Simulation summary

| Crystal | Symmetry | Case | Theory | Remark | Result | measured |
|---|---|---|---|---|---|---|
| CrCo | Pmma, No. 51 | (001) slab, t_film = 17.2 Å | DFT (PBEsol) | - | electronic DOS in a window of about ±0.2 eV centered on the Fermi energy 1.124 states/eV per atom | - |
| amorphous Si70La25Zr5 oxide | - | - | r2SCAN+rVV10 | a learned potential made the glass; this method failed its lab check; its conductivities tend to be low | κ_AF at 300 K 0.681 W/mK; thermal diffusivity κ/(ρc) at 300 K 0.358 mm²/s | - |
| FePdP | P4/nmm, No. 129 | - | r2SCAN meta-GGA | - | magnetic moment 0.0 μB per atom | - |
| La2CoGaSb | P4/mmm | - | r2SCAN+rVV10 | - | Fermi-level DOS including spin-orbit effects 0.42 per eV per atom | - |
| SbSe2S3F | P1, No. 1 | - | HISS | - | calculated minimum vertical band gap 1.860 eV | - |
| Tl2AuInBr6 | P1, No. 1 | - | r2SCAN+rVV10 | - | density of states effective mass for electrons 0.54 m₀; conduction band effective density of states N_c at 300 K 9.9e+18 per cm³; energy offset of the second conduction band from the first 1.26 eV; valence-band hole effective mass 1.6 m₀; hole DOS mass m_dh 2.4 m₀; VB effective density of states at 300 K 9.2e+19 per cm³ | - |
| WMoTeS3 | P3m1, No. 156 | - | r2SCAN+rVV10 | - | reflectance at 450 nm 44 %; reflectance at 550 nm 39 %; reflectance at 633 nm 39 %; reflectance at 650 nm 39 % | - |
| MgCdSe2 | P3m1, No. 156 | substitutional vanadium impurity at the magnesium site, growth conditions most conducive to defect formation | r2SCAN+rVV10 with HSE06 band edges | - | ΔH_f (E_F = E_VBM + E_g/2) 0.93 eV | - |
| CsFe3(SeO3)2F6 | P-3m1 | at 300 K | r2SCAN+U | - | 50% thermal conductivity accumulation frequency 77 1/cm; 90% thermal conductivity accumulation frequency 233 1/cm | - |
| CuN2F2 | C2/m, No. 12 | - | r2SCAN+rVV10 | - | Weiss constant θ -6.4 K | - |
| Ni5GeP | P4/mmm | - | r2SCAN meta-GGA | - | volume-specific absorption cross-section σ_abs/V of a small sphere in H₂O (400–700 nm) 20 μm²/μm³; volume-specific absorption cross-section σ_abs/V of a small sphere in H₂O (700–1350 nm) 3.8 μm²/μm³ | - |
| MgGa2F6 | C2/c, No. 15 | - | r2SCAN meta-GGA | - | principal EFG component V_zz at the Mg site -1.33 ×10²¹ V/m²; Mg quadrupolar asymmetry parameter η_Q 0.78; absolute value of the nuclear quadrupole coupling constant of magnesium 6.41 MHz; position of the highest-frequency peak in the magnesium NQR spectrum 1.76 MHz; principal EFG component V_zz at the Ga site -10.3 ×10²¹ V/m²; Ga quadrupolar asymmetry parameter η_Q 0.52 | - |
| cesium-intercalated graphite (CsC8) | P6_222, No. 180 | - | r2SCAN meta-GGA | - | bare intraband plasma frequency ħω_p 3.83 eV; lowest unscreened intraband plasma energy over electric-field directions 0.69 eV; ħω of the lowest plasmon 2.39 eV; width of the transparency window above the plasmon 0.66 eV; plasmonic quality factor −ε_1/ε_2 at 633 nm 1.6; total solar absorptance of an opaque surface 53 % | CsC8 (phase not stated): plasma energy = 2 eV (single crystal, along c, approximate, effective Drude value, E parallel to c, polarized optical reflectance) |
| Co3Sn2S2 | R-3m, No. 166 | - | r2SCAN meta-GGA | - | atomisation energy per atom 4.05 eV/atom | - |
| brackebuschite (Pb2MnV2O8(OH)) | - | - | r2SCAN+U | - | volume per atom 13 Å³ per atom | volume = 12.91 Å³/atom (293 K, diffraction) |
| Ca2AgGa6 | C2/m, No. 12 | - | r2SCAN meta-GGA | - | ΔE_f -0.4 eV/atom | - |
| TiWNi2Zn2 | P-3m1, No. 164 | - | r2SCAN+rVV10 | - | volume per atom 13 Å³ per atom | - |
| KSc2OTe2 | P4/mmm | (001) surface | r2SCAN meta-GGA | - | surface formation energy 0.2 J m-2 | - |
| Ni4AlGe3 | R3, No. 146 | u: 5.9, double counting: fixed, bands: pbesol, kelvin: 600 | PBEsol+DMFT at 600 K with U = 5.9 eV and a fixed double counting, paramagnetic | - | DMFT bandgap E_g in the PM phase 0.0 eV; mass enhancement m*/m from DFT+DMFT 1.09; DMFT Sommerfeld coefficient C_el/T per formula unit 9.7 mJ/(mol K²); largest long-time local moment (z component, paramagnetic DMFT) 0.03 μ_B; max. local √⟨m_z²⟩ (DMFT) 0.97 μ_B | - |
| Ni2AuIn | P4/mmm, No. 123 | - | MACE-MPA-0 (machine-learned potential) | - | volume per atom 15 Å³ per atom | - |
| Eu3O4Br | Cmcm, No. 63 | - | HSE06 hybrid DFT | - | calculated min. direct gap 3.00 eV | - |
| Rh5Ni4 | C2/m, No. 12 | - | DFT (PBEsol) | - | ΔE_f 0.0 eV/atom | - |
| TlBiTe2 | Fd-3m, No. 227 | (210) slab | r2SCAN+rVV10 | - | surface formation energy 0.4 J m-2 | - |
| cubic SrF2 (110)/orthorhombic Si2CN4 (100) | - | - | r2SCAN+rVV10 | - | work of separation 0.985 J m-2; closest atomic contact across the interface 1.64 Å; interface dipole Δ -1.69 eV | - |